{"compound": "Cu3Zn2Al2", "space_group": "#166", "method": "r2SCAN meta-GGA", "atomic volume [Å3/atom]": 14}
{"compound": "Pd4TeS", "space_group": "P-6m2", "system": "1 + 1 superlattice", "method": "r2SCAN meta-GGA", "atomic volume [Å3/atom]": 18}
{"compound": "AuAl5S8", "space_group": "F-43m", "method": "r2SCAN meta-GGA", "atomic volume [Å3/atom]": 18}
{"compound": "Cu2ZnGeSe2S2", "space_group": "#5", "method": "r²SCAN+rVV10", "atomic volume [Å3/atom]": 20}
{"compound": "Ra2Sn", "space_group": "#62", "method": "r2SCAN meta-GGA", "atomic volume [Å3/atom]": 49}
{"compound": "SrCa2LaCu", "space_group": "#123", "method": "r2SCAN meta-GGA", "atomic volume [Å3/atom]": 39}
{"compound": "CsGeB3O7", "space_group": "#33", "lab value": "volume = 13.69 Å³/atom (293 K, diffraction)", "method": "r²SCAN0", "atomic volume [Å3/atom]": 14}
{"compound": "Cd3Zn2S2Te3", "space_group": "#44", "method": "DFT-LDA", "atomic volume [Å3/atom]": 27}
{"compound": "LaZn2Ga3", "space_group": "#191", "method": "OFR2", "atomic volume [Å3/atom]": 18}
{"compound": "AuScTe3", "space_group": "#63", "method": "r²SCAN+rVV10", "atomic volume [Å3/atom]": 31}
{"compound": "Ba2N2Cl", "space_group": "C2/c", "method": "HSE06 hybrid DFT", "atomic volume [Å3/atom]": 24}
{"compound": "EuGe2-type strontium digermanide", "lab value": "volume = 25.11 Å³/atom (diffraction)", "method": "DFT (PBE)", "atomic volume [Å3/atom]": 26}
{"compound": "DyPtP", "space_group": "#187", "method": "r2SCAN meta-GGA", "atomic volume [Å3/atom]": 19}
{"compound": "WNi6Zn", "space_group": "#123", "method": "DFT (PBEsol)", "atomic volume [Å3/atom]": 11}
{"compound": "YIrGa", "space_group": "#62", "method": "r2SCAN meta-GGA", "atomic volume [Å3/atom]": 19}
{"compound": "MnFeRu2", "space_group": "#44", "method": "r2SCAN meta-GGA", "atomic volume [Å3/atom]": 13}
{"compound": "BaLaPb", "space_group": "#139", "method": "r2SCAN meta-GGA", "atomic volume [Å3/atom]": 41}
{"compound": "Hf2PtSi2", "space_group": "Immm", "method": "DFT (PBEsol)", "atomic volume [Å3/atom]": 16}
{"compound": "CoNiV4Se8", "space_group": "#2", "system": "under 15 GPa", "method": "PET-OMAD-S (machine-learned potential)", "atomic volume [Å3/atom]": 14}
{"compound": "Bi3HfNbO9", "space_group": "#4", "method": "r2SCAN meta-GGA", "atomic volume [Å3/atom]": 14}
{"compound": "K4CdBi2", "space_group": "#166", "method": "WC", "atomic volume [Å3/atom]": 46}
{"compound": "SrZnCl4", "space_group": "I41/a", "method": "SOGGA", "atomic volume [Å3/atom]": 24}
{"compound": "Cu2CdHfS2Se2", "space_group": "#42", "method": "HSE06 hybrid DFT", "atomic volume [Å3/atom]": 23}
{"compound": "C18H12N2O6", "space_group": "#2", "method": "r²SCAN+rVV10", "atomic volume [Å3/atom]": 10}
{"compound": "Sb4Te2S", "space_group": "R-3m", "method": "DFT-LDA", "atomic volume [Å3/atom]": 29}
{"compound": "Ba2MgAg3Sn4", "space_group": "#115", "method": "r2SCAN meta-GGA", "atomic volume [Å3/atom]": 27}
{"compound": "Na4IrO4", "space_group": "#12", "method": "DFT (PBEsol)", "atomic volume [Å3/atom]": 14}
{"compound": "SrGaSn", "space_group": "#156", "lab value": "SrGaSn (P63/mmc): volume = 27.91 Å³/atom (diffraction)", "method": "r2SCAN meta-GGA", "atomic volume [Å3/atom]": 29}
{"compound": "Hf2Co4Ga3", "space_group": "#12", "method": "r2SCAN meta-GGA", "atomic volume [Å3/atom]": 14}
{"compound": "MnIr4", "space_group": "#87", "method": "PET-OMat-S (machine-learned potential)", "remark": "not the ground state", "atomic volume [Å3/atom]": 14}
{"compound": "Cu3GeSe4", "space_group": "#121", "method": "r2SCAN meta-GGA", "atomic volume [Å3/atom]": 21}
{"compound": "Ca5Zn2Sb", "space_group": "I4/mcm", "method": "r2SCAN meta-GGA", "atomic volume [Å3/atom]": 29}